Calculated properties

| compound | symmetry | system | method | result | measured |
|---|---|---|---|---|---|
| tetragonal WMo3 | P4/mmm, tetragonal | - | PET-OMAD-S (machine-learned potential) | lowest optical phonon frequency at Γ (imaginary shown as negative) 132.4 cm⁻¹; directionally averaged linear coefficient of thermal expansion (CTE) at 300 K 5.382 10⁻⁶/K; in-plane (⊥ c) coefficient of linear thermal expansion at 300 K 5.351 10⁻⁶/K; CTE ∥ c at 300 K 5.445 10⁻⁶/K; Grüneisen parameter at 300 K 1.727; CP(T = 300 K) 94.20 J/(mol K) | - |
| InScN2 | P-4m2 | - | PET-OMAD-S (machine-learned potential) | lowest optical phonon frequency at Γ (imaginary shown as negative) 154.8 cm⁻¹; directionally averaged linear coefficient of thermal expansion (CTE) at 300 K 3.112 10⁻⁶/K; Grüneisen parameter at 300 K 0.591; CP(T = 300 K) 77.12 J/(mol K); 298.15 K entropy 81.36 J/(mol K) | - |
| alpha-Ta2C | P-3m1, trigonal | at 3 gigapascals | PET-OMAD-S (machine-learned potential) | lowest optical phonon frequency at Γ (imaginary shown as negative) 119.6 cm⁻¹; directionally averaged linear coefficient of thermal expansion (CTE) at 300 K 5.234 10⁻⁶/K; in-plane (⊥ c) coefficient of linear thermal expansion at 300 K 5.651 10⁻⁶/K; CTE ∥ c at 300 K 4.399 10⁻⁶/K; Grüneisen parameter at 300 K 1.587; CP(T = 300 K) 59.31 J/(mol K) | Ta2C (P-3m1) at ambient pressure: linear thermal expansion coefficient 7.8 10⁻⁶/K; Ta2C (hexagonal, P-3m1) at ambient pressure: heat capacity 60.9 J/(mol K) (298 K) |
| rhombohedral CdZnS2 | R3m, rhombohedral | - | PBEsol | lowest optical phonon frequency at Γ (imaginary shown as negative) 53.07 cm⁻¹; directionally averaged linear coefficient of thermal expansion (CTE) at 300 K 6.007 10⁻⁶/K; Grüneisen parameter at 300 K 0.701; CP(T = 300 K) 91.84 J/(mol K); 298.15 K entropy 131.52 J/(mol K) | - |
| delafossite CuScO2 | R-3m, rhombohedral | - | PBEsol | lowest optical phonon frequency at Γ (imaginary shown as negative) 133.8 cm⁻¹; directionally averaged linear coefficient of thermal expansion (CTE) at 300 K 3.002 10⁻⁶/K; in-plane (⊥ c) coefficient of linear thermal expansion at 300 K 5.581 10⁻⁶/K; Grüneisen parameter at 300 K 0.494; CP(T = 300 K) 78.60 J/(mol K); 298.15 K entropy 88.00 J/(mol K) | - |
| tetragonal Ta2Be | I4/mcm, tetragonal | - | PBEsol | lowest optical phonon frequency at Γ (imaginary shown as negative) 95.98 cm⁻¹; directionally averaged linear coefficient of thermal expansion (CTE) at 300 K 6.461 10⁻⁶/K; Grüneisen parameter at 300 K 1.538; CP(T = 300 K) 65.25 J/(mol K); 298.15 K entropy 86.07 J/(mol K) | - |
| TiCu2Al | Fm-3m | - | PET-OMAD-S (machine-learned potential) | lowest optical phonon frequency at Γ (imaginary shown as negative) 132.2 cm⁻¹; directionally averaged linear coefficient of thermal expansion (CTE) at 300 K 13.83 10⁻⁶/K; Grüneisen parameter at 300 K 1.884; CP(T = 300 K) 94.40 J/(mol K); 298.15 K entropy 124.28 J/(mol K) | - |
| zircon-type LuVO4 | I41/amd, tetragonal | - | PBEsol | lowest optical phonon frequency at Γ (imaginary shown as negative) 89.94 cm⁻¹; directionally averaged linear coefficient of thermal expansion (CTE) at 300 K 3.861 10⁻⁶/K; Grüneisen parameter at 300 K 0.693; CP(T = 300 K) 112.20 J/(mol K); 298.15 K entropy 122.34 J/(mol K) | linear thermal expansion coefficient 6.34 10⁻⁶/K (zircon, 298 to 1273 K, average over axes, high-temperature XRD) |
| Cr3Ge | Pm-3n | - | PBEsol | lowest optical phonon frequency at Γ (imaginary shown as negative) 161.1 cm⁻¹; directionally averaged linear coefficient of thermal expansion (CTE) at 300 K 7.203 10⁻⁶/K; Grüneisen parameter at 300 K 1.708; CP(T = 300 K) 91.12 J/(mol K); 298.15 K entropy 92.92 J/(mol K) | - |
| LiRhIn2 | Fm-3m | - | PBEsol | lowest optical phonon frequency at Γ (imaginary shown as negative) 141.5 cm⁻¹; directionally averaged linear coefficient of thermal expansion (CTE) at 300 K 15.11 10⁻⁶/K; Grüneisen parameter at 300 K 2.027; CP(T = 300 K) 96.28 J/(mol K); 298.15 K entropy 140.88 J/(mol K) | - |
| Ni3Si | Pm-3m | - | PET-OMAD-S (machine-learned potential) | lowest optical phonon frequency at Γ (imaginary shown as negative) 205.3 cm⁻¹; directionally averaged linear coefficient of thermal expansion (CTE) at 300 K 10.28 10⁻⁶/K; Grüneisen parameter at 300 K 2.056; CP(T = 300 K) 91.28 J/(mol K); 298.15 K entropy 100.72 J/(mol K) | linear thermal expansion coefficient 9 10⁻⁶/K (300 K) |
| pyrite-type RhSe2 | - | - | PBEsol | lowest optical phonon frequency at Γ (imaginary shown as negative) 62.73 cm⁻¹; directionally averaged linear coefficient of thermal expansion (CTE) at 300 K 7.330 10⁻⁶/K; Grüneisen parameter at 300 K 1.347; CP(T = 300 K) 72.87 J/(mol K); 298.15 K entropy 100.86 J/(mol K) | - |
| LiI | P63mc | - | PET-OMAD-S (machine-learned potential) | lowest optical phonon frequency at Γ (imaginary shown as negative) 26.38 cm⁻¹; directionally averaged linear coefficient of thermal expansion (CTE) at 300 K 39.68 10⁻⁶/K; in-plane (⊥ c) coefficient of linear thermal expansion at 300 K 41.71 10⁻⁶/K; CTE ∥ c at 300 K 35.63 10⁻⁶/K; Grüneisen parameter at 300 K 1.429; CP(T = 300 K) 48.82 J/(mol K) | LiI (Fm-3m): linear thermal expansion coefficient 59 10⁻⁶/K, linear thermal expansion coefficient 59 10⁻⁶/K (295 K, compiled room-temperature measurements), heat capacity 50.197 J/(mol K) (298.15 K, from polynomial fit to data); LiI (NaCl structure, Fm-3m): linear thermal expansion coefficient 59 10⁻⁶/K (298 K, dilatometer), Grüneisen parameter 2.19 (from thermal data) |
| hexagonal NbP | P-6m2, hexagonal | - | PBEsol | lowest optical phonon frequency at Γ (imaginary shown as negative) 345.2 cm⁻¹; directionally averaged linear coefficient of thermal expansion (CTE) at 300 K 5.231 10⁻⁶/K; Grüneisen parameter at 300 K 1.329; CP(T = 300 K) 43.32 J/(mol K); 298.15 K entropy 42.82 J/(mol K) | - |
| NbRu2Al | Fm-3m | at 9 GPa | PET-OMAD-S (machine-learned potential) | lowest optical phonon frequency at Γ (imaginary shown as negative) 223.2 cm⁻¹; directionally averaged linear coefficient of thermal expansion (CTE) at 300 K 5.607 10⁻⁶/K; Grüneisen parameter at 300 K 1.697; CP(T = 300 K) 89.76 J/(mol K); 298.15 K entropy 96.72 J/(mol K) | - |
| cubic HfSTe | F-43m, cubic | - | PET-OMAD-S (machine-learned potential) | lowest optical phonon frequency at Γ (imaginary shown as negative) 45.24 cm⁻¹; directionally averaged linear coefficient of thermal expansion (CTE) at 300 K 12.33 10⁻⁶/K; Grüneisen parameter at 300 K 0.939; CP(T = 300 K) 71.52 J/(mol K); 298.15 K entropy 115.50 J/(mol K) | - |
| C15 Au2Bi | - | at 6 gigapascals | PBEsol | lowest optical phonon frequency at Γ (imaginary shown as negative) 16.10 cm⁻¹; directionally averaged linear coefficient of thermal expansion (CTE) at 300 K 11.99 10⁻⁶/K; Grüneisen parameter at 300 K 2.701; CP(T = 300 K) 76.29 J/(mol K); 298.15 K entropy 157.44 J/(mol K) | - |
| rhombohedral Al2S3 | R-3c, rhombohedral | - | PBEsol | lowest optical phonon frequency at Γ (imaginary shown as negative) 166.4 cm⁻¹; directionally averaged linear coefficient of thermal expansion (CTE) at 300 K 8.314 10⁻⁶/K; Grüneisen parameter at 300 K 1.232; CP(T = 300 K) 107.90 J/(mol K); 298.15 K entropy 107.15 J/(mol K) | Al2S3 (P61): heat capacity 105.1 J/(mol K) (single crystal, 298 K), standard entropy 116.9 J/(mol K) (298.15 K, evaluated compilation) |
| cubic CaCl2 | Fm-3m, cubic | - | LDA | lowest optical phonon frequency at Γ (imaginary shown as negative) 176.2 cm⁻¹; directionally averaged linear coefficient of thermal expansion (CTE) at 300 K 21.88 10⁻⁶/K; Grüneisen parameter at 300 K 1.946; CP(T = 300 K) 73.56 J/(mol K); 298.15 K entropy 100.95 J/(mol K) | CaCl2 (Pnnm): linear thermal expansion coefficient 22.3 10⁻⁶/K (300 to 463 K); CaCl2 (hydrophilite, Pnnm): standard entropy 104.6 J/(mol K) (298.15 K); CaCl2 (orthorhombic C35, Pnnm): heat capacity 72.61 J/(mol K) (298 K) |
| orthorhombic TaMo2 | Fmmm, orthorhombic | - | PBEsol | lowest optical phonon frequency at Γ (imaginary shown as negative) 131.4 cm⁻¹; directionally averaged linear coefficient of thermal expansion (CTE) at 300 K 5.130 10⁻⁶/K; Grüneisen parameter at 300 K 1.615; CP(T = 300 K) 71.70 J/(mol K); 298.15 K entropy 91.35 J/(mol K) | - |
| ω-Ti | - | - | PBEsol | lowest optical phonon frequency at Γ (imaginary shown as negative) 138.1 cm⁻¹; directionally averaged linear coefficient of thermal expansion (CTE) at 300 K 8.444 10⁻⁶/K; in-plane (⊥ c) coefficient of linear thermal expansion at 300 K 10.66 10⁻⁶/K; CTE ∥ c at 300 K 4.014 10⁻⁶/K; Grüneisen parameter at 300 K 1.248; CP(T = 300 K) 24.15 J/(mol K) | linear thermal expansion coefficient 8.36 10⁻⁶/K (polycrystal, 300 K, X-ray diffraction), linear thermal expansion coefficient 8.44 10⁻⁶/K (polycrystal, in the basal plane, 300 K, X-ray diffraction), linear thermal expansion coefficient 8.25 10⁻⁶/K (polycrystal, along c, 300 K, X-ray diffraction); Ti (P63/mmc): Grüneisen parameter 1.15 (295 K, from tabulated expansion); Ti (phase not stated): heat capacity 25 J/(mol K) (293 K, listed as c_v) |
| Hf2ZrC3 | I4/mmm | - | PBEsol | lowest optical phonon frequency at Γ (imaginary shown as negative) 134.2 cm⁻¹; directionally averaged linear coefficient of thermal expansion (CTE) at 300 K 5.301 10⁻⁶/K; Grüneisen parameter at 300 K 1.562; CP(T = 300 K) 114.12 J/(mol K); 298.15 K entropy 113.52 J/(mol K) | - |
| GaAl2PN2 | Cm | - | PBEsol | lowest optical phonon frequency at Γ (imaginary shown as negative) 154.1 cm⁻¹; directionally averaged linear coefficient of thermal expansion (CTE) at 300 K 3.797 10⁻⁶/K; Grüneisen parameter at 300 K 0.715; CP(T = 300 K) 110.28 J/(mol K); 298.15 K entropy 99.84 J/(mol K) | - |
| CdZnTe2 | R3m | - | PET-OMAD-S (machine-learned potential) | lowest optical phonon frequency at Γ (imaginary shown as negative) 36.00 cm⁻¹; directionally averaged linear coefficient of thermal expansion (CTE) at 300 K 6.908 10⁻⁶/K; Grüneisen parameter at 300 K 0.676; CP(T = 300 K) 97.24 J/(mol K); 298.15 K entropy 175.44 J/(mol K) | - |